When Ir2La in Fd-3m, cubic is calculated with GGA-PBEsol, the lattice constant a is 7.637 Å. As measured, Ir2La (Fd-3m) has a = 7.686 Å (diffraction).
When S substituting for P in Mg2Si2PAs3 in C2 (1 in 4) is calculated with r²SCAN, the lattice constant a is 12.20 Å, the lattice constant b is 5.824 Å, the lattice constant c is 5.871 Å, the mean distance from the doped site to its 4 nearest neighbours is 2.469 Å and the change in volume per atom is 0.197 %.
When In3ZnAsTe4 in P1, triclinic is calculated with HSE, the lattice constant a is 6.203 Å, the lattice constant b is 7.573 Å, the lattice constant c is 7.597 Å, the density is 5.555 g/cm³ and the mean distance to the nearest neighbour is 2.640 Å.
We ran HSE06+D3 on PNO2F6 in C2/m (at 2 GPa) (remark: doubtful: two programs disagree under rVV10) and found that its lattice constant a is 8.463 Å, its shortest distance from N to its first shell of neighbours is 1.122 Å, its longest distance from N to its first shell of neighbours is 1.122 Å and its change in volume is -7.669 %.
We ran HSEsol on zircon-type ZrSiO4 and found that its lattice constant a is 6.573 Å and its lattice constant c is 5.939 Å. Experimentally, it has a = 6.59, c = 5.94 Å (zircon).
We ran r²SCAN on Pd-site Ag (AgPd) (12-fold site) in Pd6SrSi4 in P-6m2, hexagonal (1 in 18) and found that its lattice constant a is 7.060 Å, its lattice constant c is 4.034 Å, its mean distance from the doped site to its 12 nearest neighbours is 2.854 Å and its change in volume per atom is 0.762 %.
When CuLi2PS4 in I-42m, tetragonal is calculated with GGA-PBEsol, the lattice constant a is 5.133 Å, the lattice constant c is 11.04 Å, the density is 2.702 g/cm³ and the mean distance to the nearest neighbour is 2.179 Å.
When chalcopyrite copper gallium telluride (-1.5% uniaxial strain along [110]) is calculated with HSE, the lattice constant a is 6.018 Å, the lattice constant c is 12.13 Å, the density is 5.876 g/cm³, the mean distance to the nearest neighbour is 2.596 Å, the shortest distance from Te to its first shell of neighbours is 2.584 Å and the longest distance from Te to its first shell of neighbours is 2.642 Å. In experiments on unstrained CuGaTe2 (chalcopyrite, I-42d), a = 6.013, c = 11.93 Å (298 K) and the density is 5.99 g/cm³.
We ran HSE on Ba4Zn2N2SbAs in Pm and found that its lattice constant a is 7.291 Å, its lattice constant b is 4.282 Å, its lattice constant c is 9.297 Å, its density is 5.464 g/cm³, its mean distance to the nearest neighbour is 2.377 Å and its mean distance from Sb to its 2 nearest neighbours is 2.634 Å.
We ran r²SCAN on Zn substituting for Ga in Na3GaI4 in I4/mmm (1 in 4) and found that its lattice constant a is 6.457 Å, its lattice constant c is 13.00 Å, its mean distance from the doped site to its 6 nearest neighbours is 3.168 Å and its change in volume per atom is -1.446 %.
When ordered Cd0.6Hg0.4S in Imm2, orthorhombic (-0.75% biaxial strain in the (001) plane) is calculated with HSE, the lattice constant a is 4.146 Å, the lattice constant b is 20.71 Å, the lattice constant c is 5.973 Å, the density is 5.818 g/cm³, the mean distance to the nearest neighbour is 2.550 Å and the shortest distance from S to its first shell of neighbours is 2.547 Å.
When YbH2O2Cl in P21/m, monoclinic is calculated with r²SCAN, the lattice constant a is 6.178 Å, the lattice constant b is 3.550 Å, the lattice constant c is 6.616 Å, the density is 5.755 g/cm³, the mean distance to the nearest neighbour is 1.445 Å and the β of the conventional cell is 105.3 °. As measured, it has a = 6.173, b = 3.526, c = 6.541 Å (single crystal, 141 K, single-crystal X-ray diffraction, on the paper's own axes).